Experimental results

formula & method & unit cell volume [Å³] \\
\hline
Re (hcp, P63/mmc, 2 atoms per cell) & experiment & 29 \\
CrO2 (P42/mnm, 6 atoms per cell) & experiment & 57 \\
Mg3B2P2H18O20 (P-1, 45 atoms per cell, diffraction) & experiment & 373 \\
C8H12NiS4 (P-1, 25 atoms per cell, 293 K, diffraction) & experiment & 287 \\
NiH12C4S2N2O6 (P21/c, 54 atoms per cell, 293 K, diffraction) & experiment & 486 \\
Rb3NiF7 (P4/mbm, Z = 2, diffraction) & experiment & 373 \\
KNb4O5F (P4/mmm, Z = 1, X-ray diffraction) & experiment & 145 \\
HgH3C5I2Br2N (C2/c, 112 atoms per cell, 293 K, diffraction) & experiment & 2320 \\
BaCl2 (Fm-3m, 12 atoms per cell, diffraction) & experiment & 395 \\
BN (rhombohedral, R3m, 6 atoms per cell, hexagonal axes) & experiment & 54 \\
C22H17N (C2, 80 atoms per cell, 133 K, diffraction) & experiment & 774 \\
U (γ, bcc, Im-3m, 2 atoms per cell, 1073 K, from linear fit to measured data) & experiment & 44 \\
Ba2MnS3 (Pnma, Z = 4, diffraction) & experiment & 646 \\
FeSb2 (Pnnm, 6 atoms per cell, diffraction) & experiment & 122 \\
Co (cubic, Fm-3m, 4 atoms per cell) & experiment & 45 \\
K (bcc, Im-3m, 2 atoms per cell, low temperature, samples possibly strained) & experiment & 143 \\
Zr5Ge3 (D8_8, P63/mcm, 16 atoms per cell) & experiment & 309 \\
Na3SbSe3 (P213, Z = 4, single crystal, 123 K, single-crystal X-ray diffraction) & experiment & 734 \\
C11H10N2O3S (Cm, 54 atoms per cell, 293 K, diffraction) & experiment & 546 \\
CdHC2O3 (Pbca, Z = 8, 291 K, diffraction) & experiment & 635 \\
Ta4PbO11 (R3, hexagonal axes, 96 atoms per cell, diffraction) & experiment & 1240 \\
NaCa2Al4(CO3)4(OH)8Cl (tunisite, P4/nmm, Z = 2) & experiment & 829 \\
LaRhGe3 (body-centred tetragonal, non-centrosymmetric, I4mm, 10 atoms per cell, 300 K, powder XRD) & experiment & 196 \\
Cu3SbSe4 (permingeatite, I-42m, 16 atoms per cell, natural mineral, minor As on Sb site) & experiment & 356 \\